Calculated properties

lithium manganese iodide (Li2Mn3I8) in R-3m by r2SCAN+U+rVV10 → volume per atom 33.7 Å³/atom
calcium platinum aluminum germanide (Ca2Pt3Al4Ge) in P-4m2 by r2SCAN → volume per atom 18.9 Å³/atom
zirconium molybdate in P-3m1 by optB88-vdW (remark: doubtful: it relaxed to a cell whose proportions differ from the given one's by over 8%) → volume per atom 14.8 Å³/atom; vs experimental value: ZrMo2O8 (C2/c): volume = 13.00 Å³/atom (diffraction)
Ti2CCl2 in R-3m by r2SCAN+rVV10 → volume per atom 15.4 Å³/atom
Sr-La-Mg compound SrLaMg2 in P4/mmm by r2SCAN → volume per atom 34.0 Å³/atom
NbRuPtCu in Pmmm by PBEsol → volume per atom 14.2 Å³/atom
La(CN2)F in Cmcm by r2SCAN → volume per atom 13.3 Å³/atom
B3 zinc oxide, -2.4% [001] uniaxial strain by mBEEF (remark: doubtful: the cell isn't fully relaxed) → volume per atom 12.1 Å³/atom; vs experimental value: unstrained ZnO (P63mc): volume = 11.90 Å³/atom (293 K, diffraction)
In2GaAlSb2As2 in P1 by PET-OMat-S+D3(BJ) (machine-learned potential) → volume per atom 28.5 Å³/atom
barium platinum silicide (BaPtSi3) in I4mm by PBEsol → volume per atom 19.2 Å³/atom
strontium magnesium nitride (Sr3MgN) in Pm-3m by SOGGA → volume per atom 29.7 Å³/atom
yttrium nickel rhodium silicide (YNiRh2Si2) in Imma by r2SCAN → volume per atom 15.0 Å³/atom